Simulation summary

DFT (r2SCAN) gives Ca6MgIn5 intermetallic [Cmmm] a resistivity × MFP, worst axis of 24.5 ×10⁻¹⁶ Ω m². r2SCAN shifted to the HSE06 gap gives Sr2NiH4 [Pmmn] a calculated E_onset − E_g of 0.10 eV, a direct absorption onset at α = 10 μm⁻¹ of 1.93 eV, a direct absorption coefficient at 589 nm of 13 per μm and a maximum theoretical PV efficiency for a 0.5-micrometer-thick absorber (direct absorption only) of 28.0 %. DFT (r2SCAN) predicts that the (0001) surface of MgB9N [R-3m] (ending in Mg over 3 B) has a direction-averaged surface stress (tensile positive) of 1.4 N/m. r2SCAN+rVV10 with HSE06 band edges gives Y on Th's site in K2ThSeS2 [C2/m] (in the growth that favours it most) a formation energy ΔE_f with the Fermi level at the center of the bandgap of 0.16 eV. DFT (r2SCAN) predicts that Zr3Ru2Ir intermetallic [P4/mmm] has a mean interband ε″ (800–2500 nm) of 38. In experiments on unstrained VRu (Pm-3m), the volume is 13.37 Å³/atom (diffraction). DFT (r2SCAN) gives B2 VRu (-1.2% uniaxial strain along [111]) a volume of 13 A^3/atom. r2SCAN+rVV10 predicts that C20H20F6O4PS8 [P-1] has an average volume of carbon atoms by Bader partitioning of 8.9 Å3, an average volume of hydrogen atoms by Bader partitioning of 6.1 Å3, an average volume of phosphorus atoms by Bader partitioning of 2.2 Å3, an average volume of oxygen atoms by Bader partitioning of 13.9 Å3, an average volume of sulfur atoms by Bader partitioning of 23.1 Å3 and an average volume of fluorine atoms by Bader partitioning of 14.3 Å3. DFT (r2SCAN) gives TlBiHgF6 (thallium bismuth mercury fluoride) [P-31c] a shortest Bi–F bond length of 2.27 Å, a shortest Hg–F bond length of 2.32 Å and a shortest Tl–F bond length of 2.79 Å.